First-principles data

Calculations on jarlite-type Na2Sr7Al6F34 with DFT (r2SCAN) yield a shear modulus μ of 36.9 GPa, a modulus of elasticity in tension of 94.8 GPa, a Poisson's ratio (μ) of 0.29, a theoretical density of 3.96 g cm⁻³, a bulk modulus (K) of 73.6 GPa and a Ranganathan–Ostoja-Starzewski anisotropy index of 0.08.
Calculations on BaBiSb (barium bismuth antimonide) (No. 63) with r²SCAN+rVV10 yield a Fermi-level DOS projected onto Ba 5d orbitals (per eV per Ba atom) of 0.14, a Fermi-level DOS projected onto Bi 6s orbitals (per eV per Bi atom) of 0.025, a Fermi-level DOS projected onto Bi 6p orbitals (per eV per Bi atom) of 0.34, a Fermi-level DOS projected onto Sb 5s orbitals (per eV per Sb atom) of 0.016 and a Fermi-level DOS projected onto Sb 5p orbitals (per eV per Sb atom) of 0.22.
Calculations on Rb2PtNpO6 (I4/mmm) with DFT (r2SCAN) yield a volume per atom of 16.9 Å^3/atom.
With DFT (r2SCAN), we obtain for a (01-11)-oriented surface of La6Ti3S14 (lanthanum titanium sulfide) (No. 143) (terminated by LaS over LaS and S, from the bulk band edges) a surface electron affinity χ of 2.49 eV.
Calculations on Cu2NiO3 (copper nickel oxide) (No. 59) with Boltzmann equation in r²SCAN+U (remark: without scattering by spins) yield a κ_lat anisotropy ratio (max/min) at 300 K from BTE calculations using r2SCAN with a Hubbard U correction of 1.64, a κ_lat along the lowest-conductivity axis (T = 300 K, BTE, r²SCAN+U) of 15.62 W/m-K, an average lattice thermal conductivity at 300 K from the Boltzmann transport equation with r2SCAN+U of 20.46 W/m-K and an average lattice thermal conductivity at 300 K for a grain size of 20 nm (r2SCAN+U) of 6.19 W/m-K.
With DFT (r2SCAN), we obtain for Tb4N2Se3 (C2/m) a frequency of the strongest IR mode of 574 cm^-1, a maximum IR mode intensity of 3391 km/mol, a total infrared absorption intensity of 7845 km/mol and a largest ωLO among the polar modes of 683 cm^-1.
With r²SCAN+rVV10 shifted to the HSE06 gap, we obtain for BaAg6Te4 (barium silver telluride) (No. 8) a refractive index in the long-wavelength limit of 3.31, an optical dielectric constant of 10.9, a real refractive index (589 nm) of 3.93, a birefringence in the long-wavelength limit of 0.142, a birefringence at a wavelength of 589 nm of 0.559 and an E_onset (direct absorption, α = 1/μm) of 0.75 eV.
Calculations on CsTi6Ru8Os8Al8As2 (No. 123) with DFT (r2SCAN) yield a volume per atom of 15.7 Å^3/atom.
In the lab, NaI (Fm-3m) shows a volume of 33.90 Å³/atom (diffraction). With B3LYP, we obtain for rock-salt sodium iodide a volume per atom of 35.7 Å^3/atom.
With r²SCAN with HSE06 band edges, we obtain for the point defect V(B) in Tl3BS3 (No. 11) (growth conditions most conducive to defect formation) a formation energy ΔEf with the Fermi level at the center of the bandgap of 0.51 eV.
With WC, we obtain for intermetallic Hf2VAu (No. 123) (remark: doubtful: the average over energy may be far from the value at the Fermi level itself, and can even change the other way) a DOS near EF (about ±0.2 eV) of 1.109 states/eV per atom.
Calculations on Ag2HgSiTeSe3 (No. 8) with r²SCAN+rVV10 yield a bulk modulus B0 of 39 GPa.
Calculations on a (001)-oriented surface of ZnMnAl4Se8 (zinc manganese aluminum selenide) (No. 81) (terminated by a half-occupied layer of Al over 2 Se and MnAl and, on the other side, terminated by a half-occupied layer of Al over 2 Se and ZnAl) with r²SCAN+rVV10 yield a mean E_surf of 0.89 J m⁻², a filled surface-state level above Ev of 1.62 eV, an unoccupied surface-state position below the conduction band edge of 0.30 eV and a mean tensile surface stress τ (in-plane average) of -0.3 N/m.
Calculations on HgGeSe (P21/m) with r²SCAN+rVV10 yield a free-carrier plasma frequency of 3.23 eV, a root-mean-square Fermi velocity of 10.6 ×10⁵ m/s, a ρ·λ of 53.0 ×10⁻¹⁶ Ω m², a smallest principal plasma frequency of 2.48 eV, a largest principal value of ωp of 3.55 eV and a ρ0λ along the best axis of 43.4 ×10⁻¹⁶ Ω m².
With r²SCAN+rVV10, we obtain for TiMoTe3F (No. 156) a mean Bader basin volume V_Bader of Ti of 12.3 Å^3, a mean Bader basin volume V_Bader of Mo of 15.8 Å^3, a mean Bader basin volume V_Bader of Te of 30.6 Å^3 and a mean Bader basin volume V_Bader of F of 14.9 Å^3.
With AM05, we obtain for the point defect Ag(Ir) in intermetallic Ti2IrAl3 (No. 194) (1 out of 6) a DOS near EF (about ±0.4 eV) of 0.980 states/eV per atom, a spin polarization near the Fermi level of -0.76 % and a largest on-site spin moment of 0.219 μB.
Calculations on Nb3Ni5Sb5 (C2) with DFT (r2SCAN) yield a volume per atom of 19.6 Å^3/atom.
Calculations on InHF (No. 12) with r²SCAN+rVV10 yield a formation energy of -1.19 eV atom⁻¹.
With DFT (r2SCAN), we obtain for V3MoRu2 (P4/mmm) a fractional change in magnetic moment per fractional change in volume of 6.82 and a bulk modulus (K) of 253 GPa.
With PET-MAD, harmonic, on a structure that the potential relaxed and DFT didn't, we obtain for Sc3Ge2 (Cmme) a MLIP-predicted lowest ω_opt(Γ) (< 0 if imaginary) of 36 cm^-1, a highest zone-centre mode wavenumber from an ML force field neglecting LO/TO splitting of 332 cm^-1, a minimum phonon frequency over cell-doubling q-points with a machine-learned interatomic potential (negative values denote imaginary frequencies) of 19 cm^-1, a MLIP minimum phonon frequency ω_min (negative if imaginary, otherwise 0) of 0 cm^-1, a highest phonon frequency from a machine-learned interatomic potential of 332 cm^-1 and a MLIP-predicted mean phonon wavenumber of 177 cm^-1.
With hybrid DFT (HSE06), we obtain for GdNbO4 (gadolinium orthoniobate) (No. 13) a total magnetic moment per atom of 1.17 μ_B/atom.
Calculations on C13H13ClCuN2O3 (No. 2) with r²SCAN+rVV10 shifted to the HSE06 gap yield a refractive index in the long-wavelength limit of 1.79, an optical dielectric constant of 3.19, a real refractive index (589 nm) of 1.84, a birefringence in the long-wavelength limit of 0.439, a birefringence at a wavelength of 589 nm of 0.503 and an Abbe number Vd of 18.
Calculations on KPuP2S7 (P21/c) with r²SCAN shifted to the HSE06 gap yield a n (λ = 589 nm, E at 5° to a) of 2.10, a refractive index n along [010] at λ = 589 nm of 2.14 and a n (λ = 589 nm, E nearly ⊥ ab) of 2.19.
With r²SCAN+DMFT at 600 K with a fixed double counting, paramagnetic, we obtain for intermetallic Mn2Ni (No. 62) a gap in the paramagnetic DMFT spectral function of 0.0 eV, a largest unscreened (instantaneous) local moment along one axis within DMFT of 3.57 μB and a max. long-lived local moment mz (DMFT, PM phase) of 3.36 μB.